Calculated properties

Calculations on a H interstitial defect (H_i) in ScSe3Si [R-3] with r2SCAN+rVV10 with HSE06 band edges yield a zero-phonon transition energy for electron capture by the q = 0 defect of 1.11 eV, a relaxation energy for electron capture in charge state 0 of 0.34 eV, an average phonon energy for electron capture in charge state 0 of 58 meV, a lower limit of the Huang-Rhys parameter for electron capture at q = 0 of 5.8, a classical nonradiative multiphonon (NMP) barrier for electron capture in charge state 0 of 0.45 eV and a free-to-bound emission peak (radiative electron capture, initial q = 0) of 0.78 eV.
With DFT (r2SCAN), we obtain for B3NbY [P21/m] a cell volume per atom of 12.2 Å3/atom.
Calculations on electrons in the conduction band of Ba2H6Ru [Fm-3m] with r2SCAN + SOC yield a thermopower at room temperature for a doping level of 1e+18 cm⁻³ of -671 μV K⁻¹, a thermopower at room temperature for a doping level of 1e+19 cm⁻³ of -473 μV K⁻¹, a thermopower at room temperature for a doping level of 1e+20 cm⁻³ of -278 μV K⁻¹ and a thermopower at room temperature for a doping level of 1e+21 cm⁻³ of -102 μV K⁻¹.
With DFT (r2SCAN), we obtain for B2 PdSc a stiffness matrix element C11 of 167 GPa, a stiffness matrix element C12 of 98.6 GPa and a stiffness matrix element C44 of 43.4 GPa.
With r2SCAN with HSE06 band edges, we obtain for a F-on-O antisite defect (F_O) in FO3ScTe [Pnna] (site 8e, (x, y, z) = (0.06, 0.55, 0.59), μ limit with the lowest defect E_form) a defect formation energy E^f for a mid-gap Fermi level of 0.61 eV.
With hybrid DFT (HSE06), we obtain for ZnCN2 (zinc carbodiimide) [C2] a theoretical widest gap in the density of states around EF of 4.864 eV and a theoretical HOMO-LUMO gap of 4.864 eV. In the lab, ZnCN2 (I-42d) shows a band gap of 4.32 eV (indirect gap).
With DFT (r2SCAN), we obtain for SnSr2 [Pnma] a theoretical band-gap energy of 0.52 eV.
Calculations on MoN3Y [Ama2] with DFT (r2SCAN) (remark: doubtful) yield a CBM effective mass of 0.69 mₑ.
With HISS, we obtain for NbRuTa [Fmm2] a theoretical band-gap energy of 0.00 eV.
Calculations on B3F12Y [P63/m] with DFT (r2SCAN) yield a magnetic moment per atom of 0.00 μB/atom.
With PET-OMat-S (machine-learned potential), we obtain for Ag2BeSe4Ti [I-4] a wavenumber of the lowest-lying optical phonon at the Brillouin zone centre (negative if imaginary) of 33.62 1/cm.
With hybrid DFT (HSE06), we obtain for C3H9Cl2CuNO2 [P21/c] a theoretical band-gap energy of 3.41 eV.
With r2SCAN+rVV10, we obtain for AuRh2Te3Y6 [C2/m] a stiffness matrix element C44 of 35.9 GPa, a stiffness matrix element C55 of 36.9 GPa, a stiffness matrix element C66 of 33.9 GPa, a stiffness matrix element C15 of -16.2 GPa, a stiffness matrix element C25 of 17.1 GPa and a stiffness matrix element C35 of 0.4 GPa.
Calculations on Be2Hg2STe3 [Pmm2] with DFT (r2SCAN) yield a mh* (harmonic average over directions) of 0.183 mₑ.
With DFT (LDA), we obtain for a film with its surfaces parallel to the (110) planes of Ag2CuMg (ca. 11 Å thick) a vacuum work function of 4.28 eV.
With DFT (r2SCAN), we obtain for AlPdRhZn [P4mm] (uniaxial strain ∥ [110]: +3%, transverse dimensions constant) a density of electronic states g(E) within roughly 0.2 eV on either side of the Fermi level of 0.283 states/eV per atom, a mean Fermi speed of 6.407 10⁵ m/s, an energy relative to the unstrained structure of 11.24 meV atom⁻¹ and a uniaxial stress (tension positive) of 8.395 GPa.